Simulation summary

LaScAl (space group P4/nmm) | r2SCAN meta-GGA | hull distance: 82 meV/atom | cohesive energy: 4.12 eV per atom | density of states at the Fermi level: 0.74 per eV per atom | bare electronic specific heat coefficient γ: 5.25 mJ/(mol K²) | crystal density: 4.39 g/cm3
V₂Co₃RhGa₂ (space group Pn3̄m), double counting: fixed, bands: pbesol, kelvin: 600 | PBEsol+DMFT at 600 K with a fixed double counting | proportion of states on the magnetic ions at the poorer edge of the DMFT band gap, defined as 0 if the gap is absent or set by a broad band: 0.00 % | electronic heat capacity coefficient by DMFT: 76.8 mJ/(mol K²)
AlSi₂C₄P (space group I4̄2m) | r2SCAN, harmonic | ratio of the frequencies just above and just below the lowest phonon gap in r2SCAN (1 for a gapless spectrum): 1.11 | zero-point energy (ZPE) calculated with r2SCAN: 110.0 meV/atom | lattice vibrational entropy (r2SCAN, T = 298 K): 68.0 J/(mol K)
Ti₈FeRuPd₂ (space group I4/mmm) | PBEsol+DMFT | Sommerfeld parameter γ: 23.18 mJ/(mol K²)
MgNiF₆ (space group R3̄) | r2SCAN+U | Cv (T = 50 K): 20.8 J/(mol K) | Cv (T = 100 K): 61.6 J/(mol K) | Cv (T = 200 K): 123.2 J/(mol K) | Cv (T = 298 K): 154.4 J/(mol K) | Cv (T = 600 K): 185.6 J/(mol K) | Cv (T = 1000 K): 194.4 J/(mol K)
VCoAs, film, in (110) orientation,, about 8 Å thick, orientation given in the ordered crystal's axes, with ruthenium in place of the outermost cobalt | PBEsol+DMFT | Sommerfeld parameter γ: 8.127 mJ/(mol K²)
RhSiTe₃ (space group R3̄) | r2SCAN+rVV10 | Cv (T = 50 K): 42.0 J/(mol K) | Cv (T = 100 K): 80.0 J/(mol K) | Cv (T = 200 K): 107.5 J/(mol K) | Cv (T = 298 K): 116.0 J/(mol K) | Cv (T = 600 K): 122.5 J/(mol K) | Cv (T = 1000 K): 124.0 J/(mol K)
NbAl₃ (space group P4/mmm) | DFT (PBEsol) | S_298.15: 107.40 J/(mol K)
ScNi2Sn (space group P63/mmc) | r2SCAN meta-GGA | hull distance: 16 meV/atom | cohesive energy: 4.67 eV per atom | density of states at the Fermi level: 0.57 per eV per atom | bare electronic specific heat coefficient γ: 5.40 mJ/(mol K²) | crystal density: 7.39 g/cm3 | spin-orbit-corrected formation energy per atom: -0.523 eV per atom
Zr2Ni3Zn9 (space group C2/c) | r2SCAN meta-GGA | hull distance: 32 meV/atom | cohesive energy: 3.03 eV per atom | density of states at the Fermi level: 0.40 per eV per atom | bare electronic specific heat coefficient γ: 13.3 mJ/(mol K²) | crystal density: 7.87 g/cm3
K₃Ta₃O₆(BO₃)₂ (space group P6̄2m) | r2SCAN meta-GGA | entropy of lattice vibrations at 50 K: 34 J/(mol K) | entropy of lattice vibrations at 100 K: 122 J/(mol K) | entropy of lattice vibrations at 200 K: 290 J/(mol K) | entropy of lattice vibrations at 298 K: 422 J/(mol K) | entropy of lattice vibrations at 600 K: 708 J/(mol K) | entropy of lattice vibrations at 1000 K: 944 J/(mol K)
HfTi₂Ni₄Sb₄ (space group I4̄2m) | r2SCAN meta-GGA | entropy of lattice vibrations at 50 K: 25 J/(mol K) | entropy of lattice vibrations at 100 K: 100 J/(mol K) | entropy of lattice vibrations at 200 K: 240 J/(mol K) | entropy of lattice vibrations at 298 K: 338 J/(mol K) | entropy of lattice vibrations at 600 K: 522 J/(mol K) | entropy of lattice vibrations at 1000 K: 661 J/(mol K)
ScRh₂Cu (space group P4/mmm) | r2SCAN meta-GGA | hull distance: 37 meV/atom | cohesive energy: 5.26 eV per atom | density of states at the Fermi level: 1.00 per eV per atom | bare electronic specific heat coefficient γ: 9.44 mJ/(mol K²) | crystal density: 9.08 g/cm3
Cu₃CrO₆ (space group R3̄) | r2SCAN meta-GGA | entropy of lattice vibrations at 50 K: 11 J/(mol K) | entropy of lattice vibrations at 100 K: 46 J/(mol K) | entropy of lattice vibrations at 200 K: 127 J/(mol K) | entropy of lattice vibrations at 298 K: 199 J/(mol K) | entropy of lattice vibrations at 600 K: 352 J/(mol K) | entropy of lattice vibrations at 1000 K: 474 J/(mol K)
CrB-type HfAl (space group Cmcm) | r2SCAN meta-GGA | hull distance: 20 meV/atom | cohesive energy: 5.43 eV per atom | density of states at the Fermi level: 0.51 per eV per atom | bare electronic specific heat coefficient γ: 2.42 mJ/(mol K²) | crystal density: 9.09 g/cm3 | spin-orbit-corrected formation energy per atom: -0.456 eV per atom [expt.: density = 9.07 g/cm³ (Bf type, powder, X-ray density from cell), formation enthalpy = -79.79 kJ/mol, or -0.4135 eV/atom (direct synthesis calorimetry)]
AlTa₃N₆ (space group C2/m) | a learned potential, harmonic, at constant volume, on a structure that the potential relaxed and DFT didn't | constant-volume heat capacity CV at 298 K (MLIP, harmonic approximation): 175 J/(mol K)